crystal, symmetry, case, method, remark, result, measured
Fr2AgInF6, "Fm-3m, no. 225", -, r2SCAN, -, F 2p electron count per atom (filled states) 5.7; VBM-referenced center of mass of the occupied F 2p partial DOS -3.12 eV, -
V4CoIr4, "I4/mmm, no. 139", -, r2SCAN, -, net magnetic moment μ 0.0 μB per atom, -
molybdenum (Mo), -, -, isotropic Eliashberg theory in r2SCAN, -, T_c from the isotropic Eliashberg equations using r2SCAN with any SOC correction applied 0.7 K, -
niobium oxytriiodide (NbOI3), "C2, no. 5", -, HSE06 with spin–orbit coupling, -, undoped Seebeck coefficient along the best-conducting direction at 900 K 808 μV/K; thermoelectric power of the undoped crystal along its second-best conducting axis at 900 K -70 μV/K; intrinsic Seebeck coefficient along the least conductive principal axis at 900 K 471 μV/K, -
SrAg2Zn10, "Fmmm, no. 69", -, r2SCAN, -, strontium 4d density of states at the Fermi energy per eV per strontium atom 1.24; silver 4d density of states at the Fermi energy per eV per silver atom 0.061; zinc 3d density of states at the Fermi energy per eV per zinc atom 0.007, -
Pt12Ni2Ru, "I4/m, no. 87", -, BEEF-vdW, doubtful: it includes the strain energy of another functional's geometry, formation enthalpy 0.0 eV atom⁻¹, -
"film of largely disordered Zr3Ni on a-ZrO2, interfacial oxygen 7 nm⁻²", -, -, r2SCAN, a learned potential made the glass; this method failed its lab check, effective work function (EWF) 3.693 eV, -
Sr3Sc4O9, R3, holes, HSE06 with spin–orbit coupling, "The holes are so heavy that they may hop rather than move in bands, which the calculation assumes", (PF/τ)_max (300 K) 16 ×10¹⁰ W/(m K² s); (PF/τ)_max (600 K) 20 ×10¹⁰ W/(m K² s); (PF/τ)_max (900 K) 22 ×10¹⁰ W/(m K² s), -
yttrium tetraboride (YB4), "P4/mbm, no. 127", -, HSE06 with spin–orbit coupling, -, intrinsic carrier concentration at 300 K 7.7e+20 cm^-3; intrinsic carrier concentration at 600 K 8.1e+20 cm^-3; intrinsic carrier concentration at 900 K 8.8e+20 cm^-3, -
SrAg2InSe4, I-42m, -, r2SCAN+rVV10, -, plasma frequency ω_p 2.58 eV; rms Fermi velocity ⟨v_F²⟩^(1/2) 5.32 ×10⁵ m/s; ρ·λ 41.5 ×10⁻¹⁶ Ω m²; lowest free-carrier plasma energy 0.46 eV; largest principal value of ω_p 3.14 eV; ρλ along the most favorable axis 28.2 ×10⁻¹⁶ Ω m², -
FeCo2RhN, "P4/mmm, no. 123", -, r2SCAN with spin–orbit coupling, -, N orbital magnetic moment (spin quantization axis along c) 0.004 μ_B; local orbital moment on Co for spin quantisation along the a axis 0.059 μ_B, -
AgZn3InS5, "P1, no. 1", -, MACE-MPA-0 (machine-learned potential), -, formation enthalpy -0.7 eV atom⁻¹, -
Sr5Au5Zn2, "C2/m, no. 12", -, r2SCAN, -, D(E_F) with spin-orbit interaction 0.49 per eV per atom, -
zirconium disilicide (ZrSi2), "Pnma, no. 62", -, r2SCAN, -, incompressibility 118 GPa, -
Pb2Sb2O4BrCl, "Amm2, no. 38", under uniaxial strain of -1.6% in the [001] direction, PBEsol, -, low-frequency dielectric constant 27, -
Cs8At3Cl4, "C2/m, no. 12", -, r2SCAN+rVV10, -, D(E_F) with spin-orbit interaction 0.05 per eV per atom, -
KC2N2I, "C2/m, no. 12", under uniaxial strain of +2% in the [010] direction, PBEsol, -, cell volume per atom 25 A^3/atom, -
MgCdZnAs2, "P21/m, no. 11", -, r2SCAN+rVV10, -, formation enthalpy -0.4 eV atom⁻¹, -
CrAs, I41md, -, HSE06, -, theoretical E_g 0.0 eV, "CrAs (Pnma): band gap 0 eV (a metal, no gap)"
SrLa2YRu, P4/mmm, -, r2SCAN, -, DOS(E_F) 0.89 per eV per atom, -
HfCrZn11, "C2/m, no. 12", -, r2SCAN, -, Cr-site μ_spin magnitude (incl. SOC) 3.21 μ_B, -
W2FeSn, "I4/mmm, no. 139", -, r2SCAN, the magnetic order is undecided, site magnetic moment (max.) 2.43 μ_B; magnetization 0.39 T; absolute value of the spin polarization at E_F 1 %; energy by which FM order is favored over the best competing order 1 meV per magnetic atom, -
Ni5Sn, "C2/m, no. 12", nonmagnetic calculation, r2SCAN, -, cell volume per atom 12 A^3/atom, -
La3Ga4Si2, "C2/m, no. 12", -, r2SCAN, -, lanthanum 5d density of states at the Fermi energy per eV per lanthanum atom 0.56; lanthanum 4f density of states at the Fermi energy per eV per lanthanum atom 0.056; gallium 4s density of states at the Fermi energy per eV per gallium atom 0.009; gallium 4p density of states at the Fermi energy per eV per gallium atom 0.12; silicon 3p density of states at the Fermi energy per eV per silicon atom 0.089, -